Computed values

crystal & symmetry & system & lab value & functional & remark & result \\
\hline
rhombohedral K$_4$BeP$_2$ & R$\bar{3}$m & substitutional Li on the Be site (LiBe), in the growth environment that most promotes this defect & - & r2SCAN+rVV10 with HSE06 band edges & further charges may be stable & formation energy for E$_F$ in the middle of the band gap 0.88 eV \\
Cs2PbMnBr6 & P-3m1 & - & - & DFT (PBEsol) & doubtful & hole effective mass (harmonic mean over directions) 1.907 mₑ \\
orthorhombic Zn$_2$SiO$_5$ & Imm2 & p-type carriers & - & HSE06 + SOC & The holes are so heavy that they may hop rather than move in bands, which the calculation assumes & Seebeck coefficient at 600 K and a carrier concentration of 1e+18 cm⁻³ 792 μV K⁻¹; Seebeck coefficient at 600 K and a carrier concentration of 1e+19 cm⁻³ 594 μV K⁻¹; Seebeck coefficient at 600 K and a carrier concentration of 1e+20 cm⁻³ 395 μV K⁻¹; Seebeck coefficient at 600 K and a carrier concentration of 1e+21 cm⁻³ 190 μV K⁻¹ \\
monoclinic U$_2$Re$_2$C$_3$ & C2/m & - & - & r2SCAN meta-GGA & - & ρλ along the worst axis 65.5 ×10⁻¹⁶ Ω m² \\
tetragonal PtZn$_3$ & P4/mmm & - & - & PET-OMat-S (machine-learned potential) & - & mean atomic volume 15 A^3/atom \\
monoclinic Cr$_2$FeIr$_8$ & C2/m & 193Ir Mössbauer spectroscopy & - & r2SCAN meta-GGA & - & average isomer shift relative to Ir metal 0.53 mm/s \\
cubic BAs & F-43m & Be on B's site next to Si on B's site & - & HSE06 hybrid DFT & - & net spin moment at charge 0 0 μ_B \\
FeIr2Al4 & I4/mmm & - & - & MACE-MPA-0 (machine-learned potential) & - & elastic stiffness constant C$_{44}$ 100.9 GPa; Poisson's ratio from the Hill-averaged bulk and shear moduli 0.279; polycrystalline longitudinal sound velocity 5.800 km s⁻¹; polycrystalline transverse sound velocity 3.211 km s⁻¹; θ$_D$^el 435.9 K \\
monoclinic AgB$_2$AsO$_6$ & C2/c & - & - & r2SCAN+rVV10 & - & elastic stiffness constant C$_{44}$ 32.8 GPa; elastic stiffness constant C$_{55}$ 28.7 GPa; elastic stiffness constant C$_{66}$ 15.2 GPa; elastic stiffness constant C$_{15}$ -0.4 GPa; elastic stiffness constant C$_{25}$ 3.6 GPa; elastic stiffness constant C$_{35}$ -19.2 GPa \\
hexagonal CeSH & P6$_3$/mmc & lattice fixed to that of CeSeH & - & DFT (PBEsol) & - & lowest optical-branch frequency at the BZ center (negative for an imaginary mode) 82.32 cm-1 \\
half-Heusler ZrRhSb & - & substitutional Ge on the Sb site (GeSb), in the growth environment that most promotes this defect & - & r2SCAN with HSE06 band edges & - & formation energy for E$_F$ in the middle of the band gap 0.12 eV \\
triclinic Li$_2$UMo$_2$O$_{10}$ & P$\bar{1}$ & - & formation enthalpy -3456 kJ/mol (powder, 298 K, HF solution calorimetry) & r2SCAN meta-GGA & - & formation energy -2.5 eV per atom \\